HSE06 gives RbVO3 in Pbcm a calculated E_g of 4.62 eV. Experiment gives it a band gap of 3.1 eV (powder, 295 K, diffuse reflectance). r2SCAN gives Ca2IrAuN in P4/mmm a product of resistivity and electron mean free path along the least favourable axis of 32.3 ×10⁻¹⁶ Ω m². HSE06 predicts that Li3YTe3 in R-3 has a calculated E_g (direct) of 2.98 eV, a bandgap calculated with spin–orbit coupling (SOC) of 2.26 eV and a calculated min. direct gap (incl. SOC) of 2.80 eV. r2SCAN predicts that Mg3GaAl in Immm has a product of resistivity and electron mean free path along the least favourable axis of 21.3 ×10⁻¹⁶ Ω m². r2SCAN and r2SCAN+rVV10 gives PdPS (palladium phosphide sulfide) in Pbcn a largest ω_LO among the polar modes of 491 1/cm. PBEsol predicts that RhCoZnSn in F-43m has a DOS within ~0.4 eV of E_F of 0.580 states/eV per atom, a spin polarisation near the Fermi level of 5.40 %, a C11 of 183.8 GPa, a C12 of 184.9 GPa, a C44 of 87.97 GPa and a largest on-site spin moment of 0.211 Bohr magnetons. r2SCAN+rVV10 gives AuGeSb in C2 a Sb 5s orbital occupancy per atom of 1.7, a band center ε_5s − E_F of occupied Sb states of -9.66 eV, a Sb 5p orbital occupancy per atom of 3.3 and a band center ε_5p − E_F of occupied Sb states of -3.40 eV. r2SCAN gives SrPtAl in Pnma an interband ε_2 at 3 eV of 8.0 and an interband ε_2 at 5 eV of 4.5. r2SCAN predicts that CuBC4N4 (copper(I) tetracyanoborate) in P-43m has a shear modulus μ of 7.4 GPa, a Young's modulus (Y) of 21.3 GPa, a Poisson coefficient of 0.45, a mass per unit volume of 1.90 g cm⁻³, a bulk modulus of 68.1 GPa and a universal elastic anisotropy index of 0.97. When it is measured, the density is 1.94 g/cm³ (experimental density, not X-ray). r2SCAN+rVV10 predicts that a ZrSi(010)/fcc Co(100) junction has an ideal work of separation of 3.85 J/m², a minimum distance across the interface d_min of 2.25 Å and a Φ(ZrSi) − Φ(Co) of 0.07 eV. r2SCAN predicts that Pt2AuZn in R-3m has a real dielectric function ε_1(633 nm) of -11 and an imaginary part of the relative permittivity at 633 nm of 14. r2SCAN with HSE06 band edges gives a Cl_O center in Ag2PO3F (silver fluorophosphate) in C2/c (8f site at (0.15, 0.15, 0.11), most favorable growth conditions for the defect) a formation energy in the +1 charge state with the Fermi level at the valence band maximum of 0.80 eV, a formation energy in the 0 charge state with the Fermi level at the valence band maximum of 3.10 eV and a formation energy in the -1 charge state with the Fermi level at the valence band maximum of 4.84 eV. r2SCAN gives V3MnAl2 in P4mm a net magnetization of 0.062 T and a Fermi-level spin polarization of 32 %. the study of a defect (r2SCAN+rVV10, along one configuration coordinate) gives Li on Mg's site in MgCd3Te4 in P-43m a full width at half maximum of the defect emission at 300 K of 0.32 eV and a defect electron-phonon coupling strength (Huang-Rhys S) of 17.8. r2SCAN predicts that GdAg2In in Fm-3m has a Fermi-level density of states of 0.33 per eV per atom. r2SCAN+rVV10 gives a Mg2In2Se5(0001) slab in P-3m1 a γ_surf of 0.13 J/m². r2SCAN predicts that SrCaRu2Ge2 in P4mm has a formation energy from the elements of -0.56 eV atom⁻¹. r2SCAN+rVV10 gives a Cu2HgGeS4(001)/SrBi2Ta2O9(100) junction an ideal work of separation of 0.56 J/m², a minimum distance across the interface d_min of 2.13 Å and an interface dipole of -0.04 eV. r2SCAN with HSE06's shift gives Hf0.9La0.1O1.95 glass (remark: a learned potential made the glass) a calculated Tauc optical gap of 5.558 eV and a n at 633 nm of 2.078. r2SCAN gives Gd2W2O9 in P2_1/c (temp. 300 K) a median group velocity of heat-carrying phonons along the direction of lowest thermal conductivity of 1.6 km s⁻¹ and a κ-weighted median phonon lifetime for transport along the least conductive direction of 8.1 ps. r2SCAN+rVV10 with HSE06 band edges predicts that In(101) deposited on wolframite-structured MgWO4(010) has an n-SBH of 0.66 eV. r2SCAN gives Y2Ni2Pt5Ga in P4/mbm a main component V_zz of the EFG tensor at Y of -4.09 ×10²¹ V/m², an EFG asymmetry parameter η at the Y site of 0.63, a main component V_zz of the EFG tensor at Ni of 2.95 ×10²¹ V/m², a magnitude of e²qQ/h at the Ni site of 11.6 MHz and a Ni NQR frequency ν_NQR (highest line) of 5.84 MHz. rSCAN gives In3Au4Zn in P4/mmm (with the lattice vectors of Mg3Au4Zn) a DOS within ~0.2 eV of E_F of 0.307 states/eV per atom. HSE06 predicts that a N_O center in baddeleyite (zirconium(IV) oxide) (Wyckoff 4e, x = 0.05, y = 0.76, z = 0.02) has a (+2/+3) defect level above the top of the valence band of 0.55 eV, a (+2/+3) defect level below the bottom of the conduction band of 4.65 eV, a (+1/+2) defect level above the top of the valence band of 1.38 eV, a (+1/+2) defect level below the bottom of the conduction band of 3.83 eV, a (−1/+1) defect level above the top of the valence band of 1.63 eV and a (−1/+1) defect level below the bottom of the conduction band of 3.57 eV. r2SCAN gives OsSbSe in P21/c a vibrational contribution to the free energy at 50 K of 33 meV atom⁻¹, a vibrational contribution to the free energy at 100 K of 30 meV atom⁻¹, a vibrational contribution to the free energy at 200 K of 13 meV atom⁻¹, a vibrational contribution to the free energy at 298 K of -14 meV atom⁻¹, a vibrational contribution to the free energy at 600 K of -141 meV atom⁻¹ and a vibrational contribution to the free energy at 1000 K of -368 meV atom⁻¹. rev-vdW-DF2 gives GaAs3Sb4Se4Te8 in Pm an average distance from the As site to its 6 nearest neighbors of 2.891 Å. r2SCAN+U+rVV10 gives MnCrI4 in C2/m a net magnetization of 0.058 T. r2SCAN + SOC gives FeIr5 in P4/mmm an orbital magnetic moment of iron with spins along c of 0.081 Bohr magnetons and a Fe orbital moment for magnetization along the a axis of 0.087 Bohr magnetons. r2SCAN+rVV10 with HSE06 band edges gives a Nd_Cd center in Cd2Ge2As3P in C2 (growth conditions giving the lowest defect formation energy) a formation energy in the +1 charge state with the Fermi level at the valence band maximum of 1.63 eV, a formation energy in the 0 charge state with the Fermi level at the valence band maximum of 2.44 eV and a formation energy in the -1 charge state with the Fermi level at the valence band maximum of 3.64 eV. LDA+U predicts that a LiNbO3-type magnesium titanium trioxide(11-20) slab (5.1 Å thick film) has a γ_surf of 1.70 J/m². r2SCAN+U predicts that NiGa(BO3)2 in P-1 has an electron effective mass m_e* at 12° to [110] of 0.91 mₑ, an electron effective mass m_e* at 20° to [01−1] of 4.6 mₑ and an electron effective mass at 26° from the normal to the ac plane of 18 mₑ. r2SCAN+rVV10 predicts that Ag6CdTe4 in I-42m has a Fermi-level density of states of 0.007 per eV per atom.